{"compound": "AgAuTe4", "space_group": "P2/c", "method": "optB88-vdW", "remark": "the same as without the splitting, since it is a metal in optB88-vdW", "highest phonon at Γ with LO-TO splitting [cm⁻¹]": 159}
{"compound": "c-boron arsenide", "system": "vacancy on the arsenic sublattice", "method": "DFT (r2SCAN)", "remark": "v_As(+1) can rearrange into a lower defect; v_As(0) can rearrange into a lower defect", "transition level above valence band (+1/0) [eV]": 0.50}
{"compound": "CoRu₃As₈", "space_group": "P2/m, No. 10", "method": "DFT (r2SCAN)", "field gradient Vzz (Co) [×10²¹ V/m²]": -0.99, "field gradient's asymmetry (Co)": 0.21, "quadrupole coupling size (Co) [MHz]": 10.0, "highest NQR line (Co) [MHz]": 2.14}
{"compound": "CaIrIn", "space_group": "Pnma", "method": "DFT (r2SCAN)", "density [g/cm³]": 8.806, "mean distance to the nearest neighbour [Å]": 2.828, "lattice constant a [Å]": 7.258, "lattice constant b [Å]": 4.400, "lattice constant c [Å]": 8.197, "mean distance from the Ir site to its 9 nearest neighbours [Å]": 2.944}
{"compound": "amorphous 61.3TiO₂-31.2SiO₂-7.5Ta₂O₅ (mol%)", "method": "r2SCAN+rVV10", "remark": "a learned potential made the glass", "harmonic heat capacity (500 K) [J/(g K)]": 0.690, "harmonic heat capacity (600 K) [J/(g K)]": 0.722}
{"compound": "(001)-oriented BaCaSn surface", "space_group": "Pnma, No. 62", "method": "DFT (r2SCAN)", "surface energy [J/m²]": 0.60}
{"compound": "amorphous As₃₅Ge₃₄S₃₁", "method": "r2SCAN with HSE06's shift", "remark": "a learned potential made the glass", "refractive index at 1550 nm": 3.522}
{"compound": "Rh₂CoAl", "space_group": "Fm3̄m, No. 225", "method": "PBEsol+DMFT", "computed band gap [eV]": 0.00}
{"compound": "ScHf₄In", "space_group": "Cmmm, No. 65", "method": "DFT (r2SCAN)", "states at the Fermi level [per eV per atom]": 0.83}
{"compound": "tin(II) monofluorophosphate", "space_group": "P2₁/c, No. 14", "system": "oxygen interstitial, growth conditions giving the lowest defect formation energy", "method": "r2SCAN+rVV10 with HSE06 band edges", "remark": "further charges may be stable", "formation energy with Fermi level at valence band top (charge 0) [eV]": 1.34, "formation energy with Fermi level at valence band top (charge -1) [eV]": 4.69}
{"compound": "Ca2BiGaO6", "space_group": "P21/c", "system": "Cr on Bi's site", "method": "r2SCAN with HSE06 band edges", "transition level above valence band (+2/+1) [eV]": 1.16, "transition level below conduction band (+2/+1) [eV]": 1.59, "transition level above valence band (+1/0) [eV]": 1.81, "transition level below conduction band (+1/0) [eV]": 0.94, "transition level above valence band (0/-1) [eV]": 2.26, "transition level below conduction band (0/-1) [eV]": 0.49}
{"compound": "CrVP₂O₈F₂", "space_group": "P1̄, No. 2", "system": "neutral vacancy on the oxygen sublattice (site 1 of 4), 28-site supercell, all Δμ = 0 relative to the elemental phases", "method": "DFT-PBEsol", "defect formation energy [eV]": 3.29}
{"compound": "K2BaCd2S4", "space_group": "C2/m", "method": "hybrid DFT (HSE06)", "mean electron mass [electron masses]": 0.32}
{"compound": "iron disilicide", "space_group": "Fm3̄m, No. 225", "method": "MS2", "volume [Å³ per atom]": 12.9, "measured": "FeSi2 (P4/mmm): volume = 12.88 Å³/atom (diffraction)"}
{"compound": "Na₂NiPtO₄", "space_group": "P2/m, No. 10", "method": "r2SCAN+U", "mean Bader charge (Na) [e]": 0.87, "mean Bader charge (Ni) [e]": 1.27, "mean Bader charge (Pt) [e]": 1.51, "mean Bader charge (O) [e]": -1.13}
{"compound": "(001)-oriented Ca₂BN₂F surface", "space_group": "Pnma, No. 62", "system": "film thickness 14.9 Å", "method": "hybrid DFT (HSE06)", "surface energy [J/m²]": 0.82}
{"compound": "inverse spinel magnesium indium oxide", "space_group": "P4₁22, No. 91", "system": "300 K", "method": "DFT (r2SCAN)", "lattice thermal conductivity within one 100 nm grain (a) [W/(m K)]": 5.4, "lattice thermal conductivity within one 100 nm grain (b) [W/(m K)]": 5.4, "lattice thermal conductivity within one 100 nm grain (c) [W/(m K)]": 5.8}
{"compound": "(101̄0)-oriented Pd₂NiAu surface", "space_group": "R3̄m, No. 166", "system": "film thickness 6.4 Å", "method": "DFT-PBEsol", "surface energy [J/m²]": 1.70}
{"compound": "Y₂Ir₉B₆", "space_group": "P6/mmm, No. 191", "method": "DFT (r2SCAN)", "interband ε2 (0.5 eV)": 19, "interband ε2 (0.75 eV)": 13, "interband ε2 (1 eV)": 17, "interband ε2 (1.25 eV)": 24, "interband ε2 (1.5 eV)": 16, "interband ε2 (2 eV)": 12}
{"compound": "Sr2BeP2", "space_group": "Cmc21", "system": "neutral Li interstitial, 30-atom cell, from the pure elements", "method": "hybrid DFT (HSE06)", "remark": "doubtful: it includes the strain energy of another functional's geometry", "defect formation energy [eV]": 0.18}
{"compound": "VWAs₄", "space_group": "Cm, No. 8", "method": "DFT (r2SCAN)", "elastic constant (C44) [GPa]": 115, "elastic constant (C55) [GPa]": 101, "elastic constant (C66) [GPa]": 92.4, "elastic constant (C15) [GPa]": 4.0, "elastic constant (C25) [GPa]": 6.0, "elastic constant (C35) [GPa]": 4.2}
{"compound": "Sc₃TiO", "space_group": "Pm3̄m, No. 221", "system": "fixed Sc₃SnO cell", "method": "SCAN", "net moment [μB per atom]": 0.66}
{"compound": "eta-Mn3N2", "space_group": "I4/mmm", "method": "PBEsol+DMFT at 600 K", "magnetic ions' share of the states at the poorer edge of the gap by DMFT, taken as 0 if there is no gap or a wide band sets it [%]": 0.00, "mean lasting moment of the Mn atoms by DMFT [μB]": 4.14}
{"compound": "Fe₂NiAuN", "space_group": "P4/mmm, No. 123", "method": "DFT (r2SCAN)", "bulk modulus [GPa]": 190}
{"compound": "V₂SiO₅", "space_group": "Fddd, No. 70", "method": "r2SCAN+U", "remark": "without LO-TO splitting", "top optical phonon [cm⁻¹]": 991}
{"compound": "trigonal BaMg₂Bi₂ (101̄1)/tetragonal PtS (110) heterojunction", "method": "r2SCAN+rVV10 with HSE06 band edges", "valence offset (film less substrate) [eV]": 1.15}
{"compound": "CsFePdF₆", "space_group": "P312, No. 149", "method": "hybrid DFT (HSE06)", "sizes of the largest moments within atomic spheres (Fe) [μB]": 4.13, "sizes of the largest moments within atomic spheres (Pd) [μB]": 1.47}
{"compound": "Cs3PdAu2Br9", "space_group": "P-3m1", "method": "r2SCAN+rVV10", "states at Fermi level with spin-orbit coupling [per eV per atom]": 0.22}
{"compound": "Ti2CuAl", "space_group": "Pmmm", "system": "+1.5% biaxial strain in the (001) plane", "method": "DFT-PBEsol", "density of states within about 0.2 eV of the Fermi level [states/eV per atom]": 0.848, "energy relative to the unstrained cell [meV/atom]": 4.420, "mean in-plane stress, positive in tension [GPa]": 3.380}
{"compound": "La₃SbBiAs", "space_group": "C2/c, No. 15", "system": "under an applied pressure of 1.5 GPa", "method": "DFT-PBEsol", "lowest optical phonon at the zone centre (negative if imaginary) [cm⁻¹]": 62.70}
{"compound": "MnNiGa₂", "space_group": "P4/mmm, No. 123", "method": "DFT (r2SCAN)", "states at the Fermi level per eV per atom of its element (Mn 3d)": 0.60, "states at the Fermi level per eV per atom of its element (Ni 3d)": 0.53, "states at the Fermi level per eV per atom of its element (Ga 4s)": 0.033, "states at the Fermi level per eV per atom of its element (Ga 4p)": 0.22}
{"compound": "KZnAs", "space_group": "P6₃/mmc, No. 194", "system": "electrons as charge carriers", "method": "r2SCAN + SOC", "Seebeck coefficient at 600 K (doping 1e+18 per cm³) [μV/K]": -316, "Seebeck coefficient at 600 K (doping 1e+19 per cm³) [μV/K]": -144, "Seebeck coefficient at 600 K (doping 1e+20 per cm³) [μV/K]": -77}